{"formula": "Cd2TlCa3", "sg": "P-3m1", "xc": "PET-OMAD-S (machine-learned potential)", "mean linear thermal expansion coefficient at 300 K [10⁻⁶/K]": 20.25, "mean Grüneisen parameter at 300 K": 1.436, "heat capacity at constant pressure at 300 K [J/(mol K)]": 149.58, "entropy at 298.15 K [J/(mol K)]": 273.36}
{"formula": "β-tin Si", "sg": "I4_1/amd", "xc": "PET-OMAD-S (machine-learned potential)", "mean linear thermal expansion coefficient at 300 K [10⁻⁶/K]": 11.35, "mean Grüneisen parameter at 300 K": 1.540, "heat capacity at constant pressure at 300 K [J/(mol K)]": 22.57, "entropy at 298.15 K [J/(mol K)]": 25.68, "experiment": "Si (Fd-3m): Grüneisen parameter 0.44 (298 K, heat capacity taken from Debye model, expansion and bulk modulus), heat capacity 20 J/(mol K) (300 K), standard entropy 18.83 J/(mol K) (298.15 K); Si (phase not stated): linear thermal expansion coefficient 2.6 10⁻⁶/K (silicon die, TMA)"}
{"formula": "Al2RuNi", "sg": "Fm-3m", "xc": "PBEsol", "mean linear thermal expansion coefficient at 300 K [10⁻⁶/K]": 9.059, "mean Grüneisen parameter at 300 K": 1.797, "heat capacity at constant pressure at 300 K [J/(mol K)]": 90.28, "entropy at 298.15 K [J/(mol K)]": 96.92}
{"formula": "Mo", "sg": "Im-3m", "xc": "PBEsol", "mean linear thermal expansion coefficient at 300 K [10⁻⁶/K]": 4.978, "mean Grüneisen parameter at 300 K": 1.642, "heat capacity at constant pressure at 300 K [J/(mol K)]": 23.79, "entropy at 298.15 K [J/(mol K)]": 28.79, "experiment": "linear thermal expansion coefficient 5.1 10⁻⁶/K (approximate), Grüneisen parameter 1.66 (bcc), heat capacity 24.5 J/(mol K) (273 to 373 K, mean over range), standard entropy 28.7 J/(mol K) (298.15 K, evaluated compilation)"}